Simulation summary

Task: estimate the r2SCAN result for CaBi2SnO6 (R3).
Answer: 15 component of the elastic stiffness tensor in Voigt notation -15.8 GPa

Q: What does HISS give for B2 TiRu (Pm-3m)?
A: The volume is 14.2 Å³ per atom.
Measurements on it find a volume of 14.42 Å³/atom (diffraction).

Task: estimate the r²SCAN + SOC result for P-phase Cu2MoS4 (remark: The undoped crystal's own electrons and holes change the coefficient by 10 μV/K or more up to 10¹⁸ per cm³ at 900 K, and the second set's often at heavier doping and lower temperature too. Those values hang on the gap, and on giving electrons and holes the same relaxation time. r2SCAN usually makes a gap too narrow. HSE06 gives these bands a gap of 1.82 eV).
Answer: intrinsic carrier density at 600 K 3.6e+15 per cm³ and intrinsic carrier density at 900 K 3.5e+17 per cm³

Task: estimate the r2SCAN result for Na2PtC2 (P-3m1) (for T = 300 K).
Answer: median v_g (heat carriers, highest-κ direction) 6.8 km/s and median τ_ph (heat carriers, highest-κ direction) 5.4 ps

Task: estimate the r²SCAN+rVV10 shifted to the HSE06 gap result for AlSiAsSe (P3m1).
Answer: long-wavelength refractive index 2.80, high-frequency dielectric constant ε_∞ 7.83, real refractive index (589 nm) 3.09, double refraction at long wavelengths 0.250, Δn(589 nm) 0.277 and E_onset (direct absorption, α = 1/μm) 2.52 eV

Q: What does r²SCAN+U give for MnPtTiO6 (P-31c)?
A: The electron mass m* in the basal (ab) plane is 2.4 mₑ and the electron effective mass along c is 1.5 mₑ.

Task: estimate the HSE06 + SOC result for CdAs2 (I4122).
Answer: intrinsic Seebeck coefficient along the a axis at 600 K -271 uV/K, intrinsic Seebeck coefficient along the a axis at 900 K -223 uV/K, thermopower S (undoped, c direction, 600 K) -486 uV/K and thermopower S (undoped, c direction, 900 K) -355 uV/K

Task: estimate the r²SCAN+U result for Cu3MnV4O14 (P1).
Answer: 24 component of the elastic stiffness tensor in Voigt notation -16.3 GPa, 25 component of the elastic stiffness tensor in Voigt notation 1.7 GPa, 26 component of the elastic stiffness tensor in Voigt notation -22.5 GPa, 34 component of the elastic stiffness tensor in Voigt notation -27.1 GPa, 35 component of the elastic stiffness tensor in Voigt notation -24.0 GPa and 36 component of the elastic stiffness tensor in Voigt notation -19.1 GPa

Task: estimate the r²SCAN+D3(BJ) result for a Si atom occupying an In lattice site (SiIn) in β-InSe (1-in-16 replacement).
Answer: unit cell dimension a 4.018 Å, c-axis length 16.85 Å, average bond length at the dopant site (4 nearest neighbors) 2.426 Å and lattice volume change on a per-atom basis -1.242 %

Q: What does r²SCAN+U shifted to the HSE06 gap give for MgCoSn2V3(PO4)6 (P1)?
A: The long-wavelength refractive index is 1.87, the high-frequency dielectric constant ε_∞ is 3.51, the real refractive index (589 nm) is 1.66, the double refraction at long wavelengths is 0.112, the Δn(589 nm) is 0.278 and the E_onset (direct absorption, α = 1/μm) is 1.85 eV.

Q: What does HSE06 give for KAuPaTe3 (Cmcm)?
A: The computed energy band gap is 1.62 eV.

Q: What does r2SCAN give for LaPt3Sn (I4mm) (remark: metallic, and in good metals electrons carry most of the heat)?
A: The B/G is 3.08, the P-wave velocity V_P is 3.75 km/s, the transverse elastic wave velocity v_t is 1.79 km/s, the average elastic wave velocity v_m is 2.01 km/s, the Θ_D is 217 K and the theoretical minimum κ_L is 0.53 W/(m·K).